Calculations on ScP2O7 (No. 4) with r²SCAN yield a mean atoms-in-molecules (AIM) charge on Sc of 2.24 e, a mean atoms-in-molecules (AIM) charge on P of 3.90 e and a mean atoms-in-molecules (AIM) charge on O of -1.43 e.
With r2SCAN+rVV10 with HSE06 band edges, we obtain for the V_C defect in AgC6F5 (No. 63) (site 4c at 0 0.4 0.25, in the growth that favours it most) (remark: further charges may be stable) a formation energy at the VBM for charge state +1 of 2.55 eV, a formation energy at the VBM for charge state 0 of 2.45 eV, a formation energy at the VBM for charge state -1 of 4.57 eV and a formation energy at the VBM for charge state -2 of 8.11 eV.
Calculations on Ta3HfO8 (No. 139) with SevenNet-l3i5 (machine-learned potential) yield a νH of 0.436.
With r²SCAN, we obtain for MgAl2S4 (No. 220) a calculated min. direct gap of 3.61 eV. Experimentally, MgAl2S4 (Pnma) has a band gap of 4.33 eV (single crystal, 13 K, optical absorption).
Calculations on the (10-1) surface of Ba2Mg2P3 (C2/m) (ending in Mg over BaP, from the bulk band edges) with HSE06 yield a surface IP of 3.13 eV.
With r2SCAN+rVV10 with HSE06 band edges, we obtain for Pd (001)/BaO-terminated BaZrO3 (001) a Schottky barrier height for electrons of 2.28 eV.
Calculations on AgNaSn2Cl6 (No. 146) with PET-MAD-S 1.6 (machine-learned potential) yield a lowest Γ-point phonon frequency excluding acoustic modes (imaginary reported as negative) of 38.14 cm⁻¹.
Calculations on In2MnZr2S6 (No. 12) with GGA-PBEsol (remark: not the ground state; without LO-TO splitting) yield a maximum zone-center phonon frequency (no LO-TO splitting) of 311 cm⁻¹.
With optB88-vdW, we obtain for Hf2ZrSe4S2 (No. 8) (remark: doubtful: it includes the strain energy of another functional's geometry) a formation energy referenced to the Cm phases of Hf2ZrS6 and Hf2ZrSe6 of 6.105 meV/atom.
Calculations on Na2CdSiS4 (No. 82) with r²SCAN yield an energy spacing of the two uppermost valence bands of 0.22 eV.
With r2SCAN with HSE06 band edges, we obtain for the V_Mg defect in MgSeO3 (No. 62) (in the growth that favours it most) a formation energy (EF = Eg/2) of 0.13 eV.
With LDA, we obtain for Si4C3Ge (No. 215) (-1.5% biaxial strain in the (001) plane) an atomic volume of 12.0 Å³/atom.